First-principles data

formula & symmetry & functional & result & observed \\
\hline
molybdenum trisulfide (MoS3) & Cmcm & PBEsol+DMFT & Sommerfeld parameter γ 3.276 mJ/(mol K²) & - \\
ZrMnRu2 & P4/mmm & r2SCAN meta-GGA & E_hull 14 meV per atom; cohesive energy E_c 5.78 eV atom⁻¹; total density of states (TDOS) at E_F 0.47 per eV per atom; bare Sommerfeld coefficient 4.44 mJ/(mol K²); mass density 9.36 g/cm^3 & - \\
AgIn5Se8 & P-42m & r2SCAN+rVV10 & C_V,m at 50 K 150 J/(mol K); C_V,m at 100 K 255 J/(mol K); C_V,m at 200 K 319 J/(mol K); C_V,m at 298 K 335 J/(mol K); C_V,m at 600 K 346 J/(mol K); C_V,m at 1000 K 347 J/(mol K) & - \\
2H-germanium (Ge) & - & DFT (PBEsol) & isotropically averaged linear thermal expansion coefficient (TEC) at 300 K 5.081 ppm/K; mode-averaged Grüneisen parameter at T = 300 K 0.618; molar heat capacity at constant pressure and 300 K 23.17 J/(mol K); standard entropy at 298.15 K 32.66 J/(mol K) & Ge (Fd-3m): Grüneisen parameter 0.785 (295 K, from compiled thermal expansion), standard entropy 31 J/(mol K) (298 K); Ge (diamond, Fd-3m): linear thermal expansion coefficient 5.9 10⁻⁶/K (300 K), heat capacity 22.5 J/(mol K) (273 to 373 K) \\
Ti5ZnSn2 & I4/mmm & PBEsol+DMFT & Sommerfeld parameter γ 28.368 mJ/(mol K²) & - \\
ScTi5N4 & C2/m & r2SCAN, harmonic & upper edge divided by lower edge of the lowest-frequency gap in the r2SCAN phonon spectrum (set to 1 without a gap) 1.16; zero-point energy (r2SCAN) 69.5 meV per atom; phonon entropy at 298 K calculated with r2SCAN 162 J/(mol K) & - \\
Sc2BiO & P4/nmm & r2SCAN+rVV10, harmonic, at constant volume & C_v (r2SCAN, harmonic, T = 298 K) 88.8 J/(mol K) & - \\
BeGePAs & I212121 & DFT (PBEsol) & lowest optical phonon frequency at Γ (imaginary shown as negative) 111.6 1/cm; isotropically averaged linear thermal expansion coefficient (TEC) at 300 K 4.949 ppm/K; mode-averaged Grüneisen parameter at T = 300 K 0.661; molar heat capacity at constant pressure and 300 K 82.36 J/(mol K); standard entropy at 298.15 K 93.40 J/(mol K) & - \\